Computed values

We ran r2SCAN+rVV10 on Rb3LiMg2Cl8 (No. 164) and found that its V/N is 28.0 Å³ per atom. Experimentally, C3H12N12O3 (P-1) has a volume of 8.93 Å³/atom (100 K, diffraction). When C3H12N12O3 (No. 2) is calculated with r2SCAN+rVV10, the V/N is 8.5 Å³ per atom. Experiment gives InS (Pnnm) a volume of 23.29 Å³/atom (diffraction). We ran r2SCAN+rVV10 on InS (No. 12) and found that its V/N is 26.6 Å³ per atom. When CaLa2Ni4Ga2 (No. 12) is calculated with DFT (r2SCAN), the V/N is 19.3 Å³ per atom. We ran SCAN on Ta2ZnAl (No. 139) and found that its V/N is 15.9 Å³ per atom. When ScCr2W3 (No. 8) is calculated with PET-OMat-S (machine-learned potential), the V/N is 15.2 Å³ per atom. When MnPaSi2O8 (No. 119) is calculated with r2SCAN+U, the V/N is 11.4 Å³ per atom. When Tl2Hg3S4 (C2/c) is measured, the volume is 25.07 Å³/atom (293 K, diffraction). We ran DFT (PBEsol) on Tl2Hg3S4 (No. 15) and found that its V/N is 25.1 Å³ per atom. When LaNb3O9 (No. 11) is calculated with DFT (r2SCAN), the V/N is 13.1 Å³ per atom. When Pb2HgSnSe4 (P2/m) is calculated with DFT (PBEsol), the V/N is 26.4 Å³ per atom. We ran DFT (PBEsol) on CuS2O7 (No. 2) (under 9 GPa pressure) (remark: doubtful: the cell isn't fully relaxed) and found that its V/N is 11.3 Å³ per atom. We ran DFT (r2SCAN) on La2RhPdB2N2 (No. 21) and found that its V/N is 14.2 Å³ per atom. We ran DFT (r2SCAN) on TaRu2Be (No. 225) and found that its V/N is 13.5 Å³ per atom. We ran r2SCAN+U+rVV10 on FePtBr6 (No. 15) and found that its V/N is 27.2 Å³ per atom. Experimentally, BaNd2CoO5 (Immm) has a volume of 14.87 Å³/atom (diffraction). We ran r2SCAN+U on BaNd2CoO5 (No. 71) and found that its V/N is 15.0 Å³ per atom. We ran DFT (r2SCAN) on Mn2Os7 (P-3m1) and found that its V/N is 13.8 Å³ per atom.